formula	space group	system	method	remark	volume [Å³/atom]	experimental value
Co6NiTa2V2	P3m1, trigonal	biaxially strained by -1.5% in the (0001) plane	r2SCAN meta-GGA	-	12.0	-
AgCu2Zn3	P4/mmm, tetragonal	-	r²SCAN+SOC	-	13.5	-
KMoO5Sb	P21/c, monoclinic	-	r2SCAN meta-GGA	-	17.8	-
B4Ca2Fe4NO	Cmmm, orthorhombic	-	BEEF-vdW	-	10.8	-
AsLu6S4	Cmcm, orthorhombic	-	r2SCAN meta-GGA	-	20.5	-
Gd2Co2Si5Ge	Amm2	-	HSE03	-	15.8	-
CsGeSe4Sm	P212121, orthorhombic	-	r2SCAN meta-GGA	-	32.2	volume = 31.04 Å³/atom (298 K, diffraction)
CuGa2O4	I41/amd	-	r²SCAN+U	-	10.2	-
LaPt2Zn3	C2/m	-	r2SCAN meta-GGA	-	18.9	-
Mg5NdNi	Cmcm, orthorhombic	-	r2SCAN meta-GGA	-	21.9	volume = 22.02 Å³/atom (293 K, diffraction)
MnNi6V	P4/mmm, tetragonal	-	r2SCAN meta-GGA	-	11.0	-
CrPt12Zn3	P4/mmm	-0.5% biaxial strain in the (001) plane	r2SCAN meta-GGA	-	14.7	-
AsHgLi	Fddd, orthorhombic	-	r2SCAN meta-GGA	-	23.7	-
DyGePd2	Pnma, orthorhombic	-	r2SCAN meta-GGA	-	18.1	-
CoNi3V2	P4/mmm, tetragonal	-	HSE06 hybrid DFT	doubtful: the cell isn't fully relaxed	11.4	-
GeMn2Pt	P4/mmm, tetragonal	uniaxial [100] strain of -2.4%	HSE06 hybrid DFT	-	15.5	-
Br6PdSe2	P-1, triclinic	-	r²SCAN+rVV10	-	30.1	-
Mg2FeTaO6	P21/m	-	r²SCAN+U	-	10.4	-
AlB4N5	I-4, tetragonal	uniaxial [001] strain of -3%	GFN1-xTB (tight binding)	-	6.8	-
Ce2K2Se6Sn	C2/m, monoclinic	-	r²SCAN+rVV10	-	32.2	-
Cu2Nb	P6/mmm, hexagonal	-	r2SCAN meta-GGA	-	13.5	-
La4O12Ti3	P-1, triclinic	-	r2SCAN meta-GGA	-	14.4	La4O12Ti3 (R-3): volume = 12.33 Å³/atom (diffraction)
La5PdCu2	I4/mcm	-	r2SCAN meta-GGA	-	27.7	-
FrLiI2	P4/nmm	-	r²SCAN+rVV10	-	41.5	-